Values from experiment

Researchers measured LiBGeO4 (I-4, 14 atoms per cell, single crystal, single-crystal XRD) and found that its unit-cell volume is 139.8 Å³. When Mn3Al2Si3O12 (Ia-3d, Z = 8, 348 K, diffraction) is measured, the unit-cell volume is 1569 Å³. Researchers measured ReSe4Cl6 (Pccn, 44 atoms per cell, diffraction) and found that its unit-cell volume is 1171 Å³. Researchers measured Zr2SeC (211 MAX phase, hexagonal, P63/mmc, Z = 2, powder, XRD Rietveld refinement) and found that its unit-cell volume is 129.9 Å³. Researchers measured YbAl8Co2 (Pbam, Z = 4, diffraction) and found that its unit-cell volume is 706.3 Å³. Researchers measured Cs2U2Mo3O16 (P42/n, 92 atoms per cell, 293 K, diffraction) and found that its unit-cell volume is 1673 Å³. When N6H26MgC10O8Cl2 (P-1, 53 atoms per cell, 293 K, diffraction) is measured, the unit-cell volume is 535.2 Å³. Researchers measured La2Co3 (Cmce, Z = 4) and found that its unit-cell volume is 391.8 Å³. Researchers measured HfPbS3 (Pnma, Z = 4, diffraction) and found that its unit-cell volume is 467.9 Å³. Researchers measured C3H2O3N (P21/c, 72 atoms per cell, 293 K, diffraction) and found that its unit-cell volume is 741.1 Å³. Researchers measured Li2Ga (Cmcm, Z = 4, X-ray diffraction) and found that its unit-cell volume is 190 Å³. Researchers measured Li2BeH4 (P21/c, 56 atoms per cell, 293 K, diffraction) and found that its unit-cell volume is 490.5 Å³. When TiO2 (I41/amd, Z = 4, 298 K, diffraction) is measured, the unit-cell volume is 136.4 Å³. When KU2(PO4)3 (NZP type (β), rhombohedral, R-3c, hexagonal axes, 108 atoms per cell, powder, X-ray diffraction) is measured, the unit-cell volume is 1797 Å³. Researchers measured CaSO4 (Cmcm, Z = 4, diffraction) and found that its unit-cell volume is 305.5 Å³. Researchers measured KTaO3 (perovskite, Pm-3m, 5 atoms per cell, cubic perovskite cell) and found that its unit-cell volume is 63.52 Å³.